DFT results

Q: What does DFT-PBEsol give for SrMgCu2 (space group P63/mmc)?
A: The D(E) averaged from about 0.4 eV below to about 0.4 eV above E_F is 0.463 states/eV per atom.

Q: What does DFT-r2SCAN give for tetragonal InHfIrO6 (space group P42nm)?
A: The zz component of the In electric-field-gradient tensor in its principal axis system is 8.93 ×10²¹ V/m², the In-site field-gradient asymmetry parameter is 0.60, the magnitude of the In quadrupole coupling constant is 167 MHz and the maximum indium nuclear quadrupole resonance (NQR) frequency is 27.0 MHz.

Task: estimate the DFT-r2SCAN result for Ca2Pt2Sn (space group C2/c).
Answer: stiffness coefficient c44 28.1 GPa, stiffness coefficient c55 38.1 GPa, stiffness coefficient c66 44.0 GPa, stiffness coefficient c15 -12.8 GPa, stiffness coefficient c25 2.7 GPa and stiffness coefficient c35 -11.9 GPa

Q: What does r2SCAN+D3(BJ) give for LaYTa2O8 (space group P2)?
A: The average high-frequency dielectric constant is 4.327 and the directionally averaged long-wavelength refractive index is 2.080.

Experiment gives SrGa2Te4 (I4/mcm) a band gap of 0.93 eV (powder, 295 K, diffuse reflectance).
Task: estimate the DFT-HSE06 result for tetragonal SrGa2Te4 (space group I422).
Answer: calculated E_g (direct) 1.31 eV, calculated E_g (with SOC) 0.71 eV and calculated min. direct gap (incl. SOC) 1.30 eV

Task: estimate the DFT-r2SCAN result for hexagonal RhCu6Au2 (space group P6/mmm).
Answer: magnetic moment 0.00 μB per atom

Task: estimate the DFT-HSE06 result for cubic Tl2MnF6 (space group F-43m).
Answer: largest site-resolved magnetic moment 4.25 μ_B, saturation magnetization 0.00 T and FM stabilisation energy against the most favourable competing order -16 meV per magnetic atom

Q: What does r2SCAN+rVV10 give for Pnma MoO3(100) on Fm-3m GeTe(100)?
A: The separation work is 0.473 J/m2, the minimum interfacial distance is 1.89 Å and the interface dipole is 2.24 eV.

Q: What does DFT-r2SCAN give for Ba2ZrF8 (space group Pnma)?
A: The phononic thermal conductivity κ_ph parallel to the crystallographic a axis at 300 K from the BTE at the r2SCAN level is 0.88 W/(m K), the b-axis lattice thermal conductivity at 300 K from the Boltzmann transport equation with r2SCAN is 1.38 W/(m K), the κ_L,c(300 K) from DFT (r2SCAN) + phonon BTE is 1.29 W/(m K), the cutoff MFP giving half of the total lattice thermal conductivity at 300 K by the BTE with the r2SCAN meta-GGA is 10.6 nm, the mean κ_lat at 300 K with no phonon–isotope scattering (r2SCAN phonon BTE) is 1.19 W/(m K) and the 4-phonon to total scattering rate ratio for heat-carrying modes (phonon BTE, r2SCAN, 300 K) is 11.9 %.

Q: What does DFT-r2SCAN give for orthorhombic Ba2CdF6 (space group Immm)?
A: The volume is 17.3 Å³/atom.

Q: What does r2SCAN+rVV10 give for monoclinic La6Bi3SbSe2 (space group C2/m)?
A: The modulus of rigidity is 33.5 GPa, the modulus of elasticity is 84.7 GPa, the Poisson's ratio σ is 0.26, the ρ is 7.23 g/cm³, the bulk modulus −V(∂P/∂V) is 59.8 GPa and the universal anisotropy is 1.8.

Q: What does DFT-HSE06 give for C8H10CoN4O6S2 (space group P-1)?
A: The high-frequency dielectric constant is 3.26, the refractive index n is 1.80, the double refraction is 0.424, the sub-bandgap reflectance is 0.082 and the electronic polarisability is 30.8 Å³ per formula unit.

Task: estimate the r2SCAN+rVV10 result for Ni5PdSe12 (space group C2/m).
Answer: worst-axis ρ_0λ 31.1 ×10⁻¹⁶ Ω m²

Q: What does DFT-r2SCAN give for rhombohedral Zr6CO (space group R32)?
A: The modulus of rigidity is 59.9 GPa, the modulus of elasticity is 156 GPa, the Poisson's ratio σ is 0.30, the ρ is 6.42 g/cm³, the bulk modulus −V(∂P/∂V) is 130 GPa and the universal anisotropy is 0.14.

Task: estimate the r2SCAN+D3(BJ)-ATM result for triclinic C22H32Se4 (space group P-1).
Answer: heat of formation -0.08 eV atom⁻¹

Task: estimate the r2SCAN shifted to the HSE06 gap result for orthorhombic Bi2O2S (space group Pnnm).
Answer: calculated E_onset − E_g 1.04 eV, direct absorption onset at α = 10 μm⁻¹ 2.89 eV, coefficient of direct absorption for 589 nm light 0.27 per μm and theoretical maximum power conversion efficiency of a 0.5 μm thick solar cell from direct absorption 9.1 %

Task: estimate the r2SCAN+U result for monoclinic Ca2SnVO6 (space group P21/c).
Answer: zz component of the Ca electric-field-gradient tensor in its principal axis system -2.46 ×10²¹ V/m², Ca-site field-gradient asymmetry parameter 0.27, magnitude of the Ca quadrupole coupling constant 2.43 MHz, maximum calcium nuclear quadrupole resonance (NQR) frequency 0.517 MHz, zz component of the Sn electric-field-gradient tensor in its principal axis system 8.16 ×10²¹ V/m² and Sn-site field-gradient asymmetry parameter 0.33

Q: What does DFT-r2SCAN give for tetragonal BaFe2Se4 (space group I4/m)?
A: The zz component of the Se electric-field-gradient tensor in its principal axis system is -10.4 ×10²¹ V/m² and the Se-site field-gradient asymmetry parameter is 0.24.

Task: estimate the r2SCAN + spin-orbit coupling result for LaCuMgSe3 (space group P21/m) (remark: The undoped crystal's own electrons and holes change the coefficient by 10 μV/K or more up to 10¹⁸ per cm³ at 900 K, and the second set's often at heavier doping and lower temperature too. Those values hang on the gap, and on giving electrons and holes the same relaxation time. r2SCAN usually makes a gap too narrow. HSE06 gives these bands a gap of 1.49 eV).
Answer: electrical conductivity per relaxation time σ/τ of the undoped material at 600 K 0.00044 ×10¹⁸ per Ω m s and electrical conductivity per relaxation time σ/τ of the undoped material at 900 K 0.018 ×10¹⁸ per Ω m s

Q: What does r2SCAN+D3(BJ) give for Cu2Bi2O2SSe (space group P4mm) (-2.4% uniaxial strain along [001])?
A: The average Poisson strain is 0.718 %.

Q: What does DFT-PBEsol give for monoclinic CoPdNi4B2 (space group Pm)?
A: The volume is 9.6 Å³/atom.

Q: What does DFT-r2SCAN give for interstitial helium diffusion in β-Ga2O3 (neutral)?
A: The [0 1 0] migration barrier is 0.60 eV, the upper-bound migration energy E_m parallel to the (2 0 -1) plane is 1.45 eV and the upper bound on the 3D migration barrier is 1.87 eV.

Task: estimate the r2SCAN+U result for columbite-type NiNb2O6.
Answer: site-averaged Ni spin moment (incl. induced contributions) 2 μ_B

Task: estimate the DFT-r2SCAN result for orthorhombic TaNbMo6 (space group Amm2).
Answer: ε_1 at 633 nm -2.7 and imaginary part of the dielectric function at 633 nm 30